DFT results

formula & space group & case & method & remark & theoretical band gap [eV] & lab value \\
\hline
Ni$_2$Al$_3$ & No. 139 & +2.4% strain along the [100] axis, no transverse cell relaxation & AM05 & - & 0.00 & - \\
T′-Nd$_2$CuO$_4$ & No. 139 & structure optimized with r2SCAN+U & HSE06 hybrid DFT & 4f levels left out & 2.38 & - \\
EuGdCuS$_3$ & No. 63 & - & r2SCAN meta-GGA & - & 0.22 & - \\
BiRhIrO$_6$ & No. 102 & - & HSE06 hybrid DFT & - & 0.00 & - \\
monoclinic MgWO$_4$ & - & - & HSE06 hybrid DFT & - & 4.87 & optical gap 4.17 eV (at an unstated temperature, by ultraviolet–visible spectroscopy, on a sample made by solid-state reaction) \\
Cu3TiTe4 & P-43m & - & r2SCAN+rVV10 & - & 0.00 & - \\
Na$_2$Nb$_4$O$_7$(SeO$_3$)$_4$ & No. 2 & - & HSE06 hybrid DFT & - & 3.85 & - \\
Mn$_3$AlB & No. 221 & - & SCAN & - & 0.00 & - \\